Simulation summary

When the (110) surface of Ir5Pt [P4/mmm] (7.7 Å film) is calculated with N12 (remark: doubtful: it includes the strain energy of another functional's geometry), the E_surf is 2.98 J m-2. We ran r²SCAN+rVV10 on CdHfBr6 [P-31c] and found that its Hf–Br nearest-neighbor distance is 2.62 angstrom and its Cd–Br nearest-neighbor distance is 2.77 angstrom. When HfNbVN3 [Cm] is calculated with r²SCAN+SOC, the atomic volume is 10.5 A^3/atom. We ran DFT-HSE06 on the (Mo_In–C_O) defect complex in cubic In2O3 (remark: C_O–Mo_In(+6) has rearranged away from the named sites; C_O–Mo_In(+6) may not be converged; the host may rearrange around C_O–Mo_In(+6); a level of C_O–Mo_In may be missing) and found that its (6+/3+) transition level above the valence band is 1.20 eV and its (6+/3+) transition level below the conduction band is 1.41 eV. When Sn3TeSe5 [P3m1, no. 156] is calculated with optB88-vdW, the calculated bandgap is 0.00 eV. When SrSmAlO4 [I4mm, no. 107] is calculated with DFT-r2SCAN, the electric field gradient Vzz at Sr is -3.84 ×10²¹ V/m², the EFG asymmetry (Sr) is 0.00, the unsigned quadrupole coupling constant (QCC) of Sr is 28.3 MHz, the highest-frequency Sr NQR line is 4.72 MHz, the electric field gradient Vzz at Al is 1.65 ×10²¹ V/m² and the EFG asymmetry (Al) is 0.00. When InP(100) contacted by ScGa3 is calculated with r²SCAN with HSE06 band edges (remark: this method failed its lab check), the Schottky barrier Φn is 0.20 eV and the Schottky barrier Φp is 1.13 eV. We ran DFT-HSE06 on Fe3TiO6 [P1, no. 1] and found that its calculated minimum vertical gap between the valence and conduction bands is 1.52 eV. When free carriers (electrons) in Ba3Sc(CO3)F7 [Cmcm, no. 63] is calculated with r²SCAN+SOC (remark: The electrons are so heavy that they may hop rather than move in bands, which the calculation assumes), the S at carrier concentration 1e+18 cm⁻³ and T = 300 K is -791 uV/K, the S at carrier concentration 1e+19 cm⁻³ and T = 300 K is -592 uV/K, the S at carrier concentration 1e+20 cm⁻³ and T = 300 K is -394 uV/K and the S at carrier concentration 1e+21 cm⁻³ and T = 300 K is -194 uV/K. We ran DFT-r2SCAN on ZrPd5 [Cmmm, no. 65] and found that its G is 71.0 GPa, its elastic modulus is 188 GPa, its Poisson's ratio ν is 0.33, its density is 11 g cm⁻³, its bulk modulus −V(∂P/∂V) is 180 GPa and its universal anisotropy factor AU is 0.50. When Zr4In [Imma, no. 74] is calculated with DFT-r2SCAN, the number of electrons in occupied 4d states per Zr atom is 3.1, the centroid of the occupied Zr 4d PDOS (EF = 0) is -1.31 eV, the number of electrons in occupied 5s states per In atom is 1.1, the centroid of the occupied In 5s PDOS (EF = 0) is -6.05 eV, the number of electrons in occupied 5p states per In atom is 2.4 and the centroid of the occupied In 5p PDOS (EF = 0) is -2.20 eV. We ran DFT-r2SCAN on Li3Tb2DyS6 [C2/m] and found that its number of electrons in occupied 5d states per Tb atom is 1.8, its number of electrons in occupied 5d states per Dy atom is 1.8, its number of electrons in occupied 3p states per S atom is 4.9 and its band center ε_3p − E_VBM of occupied S states is -1.78 eV. We ran r²SCAN's harmonic phonons on CuReO4 [Cmcm, no. 63] and found that its fixed-lattice zero-point renormalisation (ZPR) of the bandgap using r2SCAN phonons is -81 meV and its band gap renormalization at room temperature (fixed lattice, r2SCAN phonons) is -121 meV. We ran r²SCAN+rVV10 on Rb4SnGeTe6 [P1] and found that its formation energy relative to the convex hull is 21 meV atom⁻¹, its energy of cohesion is 2.94 eV per atom, its density is 4.32 g cm⁻³ and its formation enthalpy with spin-orbit coupling is -0.787 eV per atom. When CaYAg2Ga4 [Amm2, no. 38] is calculated with DFT-PBEsol, the lowest zone-centre optic mode frequency (negative when imaginary) is 75.94 cm⁻¹, the electron-phonon coupling parameter is 0.273 and the electron MFP at room temperature is 10.64 nm. We ran DFT-r2SCAN on Cs2TlTiOF5 [I4mm, no. 107] and found that its electric field gradient Vzz at Cs is 2.97 ×10²¹ V/m², its EFG asymmetry (Cs) is 0.01, its unsigned quadrupole coupling constant (QCC) of Cs is 0.246 MHz, its highest-frequency Cs NQR line is 0.053 MHz, its electric field gradient Vzz at Tl is -10.1 ×10²¹ V/m² and its EFG asymmetry (Tl) is 0.00. We ran r²SCAN+rVV10 on NaMg2In2Cl7 [C2/m, no. 12] and found that its calculated bandgap is 3.60 eV. We ran DFT-r2SCAN on PrDyO2(OH)2 [Pm, no. 6] and found that its O–H nearest-neighbor distance is 0.96 angstrom, its Dy–O nearest-neighbor distance is 2.28 angstrom and its Pr–O nearest-neighbor distance is 2.36 angstrom. We ran DFT-r2SCAN on the (111) surface of AuIn2 [Fm-3m] (ending in In over Au) and found that its E_surf is 0.65 J m-2. When WTi2VO8 [P2/m] is calculated with DFT (LDA), the density of states N(E) averaged over approximately EF ± 0.4 eV is 0.461 states/eV per atom, the spin polarization near EF is 43.67 % and the largest local spin magnetic moment μ_spin is 1.536 μB. When Cs2RbMnCl6 [I4/mmm] is calculated with r²SCAN+U+rVV10 shifted to the HSE06 gap, the ordinary-ray index of refraction at a wavelength of 589 nm is 1.75 and the refractive index at 589 nm for light polarized along c is 1.62. When Y2ZrN3 [I4/mmm, no. 139] is calculated with DFT-r2SCAN, the L* (CIELAB colour) is 34, the redness (a*) is 9, the CIE 1976 b* coordinate is -27 and the C* (CIELAB color) is 28. We ran r²SCAN+rVV10 on C16H16CuN2O10 [P-1, no. 2] and found that its magnetic moment per atom is 0.02 μB per atom. We ran r²SCAN+rVV10 on Ba2MnSe3 [Pnma, no. 62] and found that its barium phonon band centre is 87 cm⁻¹, its manganese phonon band centre is 165 cm⁻¹ and its selenium phonon band centre is 124 cm⁻¹. We ran DFT-r2SCAN on Pd3Pt3Ag2 [C2/m, no. 12] and found that its ε1 at 633 nm is -15 and its imaginary dielectric function ε2(633 nm) is 18. When Bi2SnTe4 [R-3m, no. 166] is calculated with r²SCAN+rVV10, the frequency of the highest phonon mode is 144 cm⁻¹, the first moment of the normalized phonon density of states is 82 cm⁻¹, the equivalent Debye temperature for the first phonon frequency moment is 156 K, the largest frequency gap in the phonon band structure is 0 cm⁻¹, the zero-point vibrational energy is 15.2 meV atom⁻¹ and the specific isochoric heat capacity cv at T = 298 K is 0.164 J/(g K). In the lab, it shows a Debye temperature of 184 K (single crystal, calorimetric, T^3 term of low-temperature heat capacity). We ran DFT-r2SCAN on ScIr6Ga5 [Immm, no. 71] and found that its Drude plasma energy ħΩ_p is 3.32 eV, its rms electron group velocity at EF is 4.73 ×10⁵ m/s, its ρ0 × λ is 24.5 ×10⁻¹⁶ Ω m², its plasma frequency along the direction where it is lowest is 3.05 eV, its ωp,max is 3.49 eV and its figure of merit ρλ along the optimal transport axis is 19.2 ×10⁻¹⁶ Ω m². We ran r²SCAN shifted to the HSE06 gap on Cs4GeO4 [P-1] and found that its n∞ is 1.74, its electronic dielectric constant is 3.02, its 589 nm refractive index is 1.77, its static electronic birefringence is 0.016, its Δn at 589 nm is 0.019 and its Abbe number Vd is 35. We ran DFT-r2SCAN on Ni14AlSi [P4/mmm, no. 123] and found that its electric field gradient Vzz at Al is -0.16 ×10²¹ V/m², its EFG asymmetry (Al) is 0.00, its unsigned quadrupole coupling constant (QCC) of Al is 0.575 MHz, its highest-frequency Al NQR line is 0.172 MHz, its electric field gradient Vzz at Si is -0.37 ×10²¹ V/m² and its EFG asymmetry (Si) is 0.00. When Ni5Al [Cmmm] (-1.5% uniaxial strain along [001]) is calculated with MACE-MPA-0 (machine-learned potential), the atomic volume is 11.2 A^3/atom. When YIr2B2 [Fddd, no. 70] is calculated with DFT-r2SCAN, the ε2^inter(0.5 eV) is 40, the ε2^inter(0.75 eV) is 22, the ε2^inter(1 eV) is 16, the ε2^inter(1.25 eV) is 12, the ε2^inter(1.5 eV) is 9.1 and the ε2^inter(2 eV) is 9.6. When ScHf3Rh12 [P4/mmm, no. 123] is calculated with DFT-r2SCAN, the G is 115 GPa, the elastic modulus is 297 GPa, the Poisson's ratio ν is 0.28, the density is 12.6 g cm⁻³, the bulk modulus −V(∂P/∂V) is 230 GPa and the universal anisotropy factor AU is 0.56.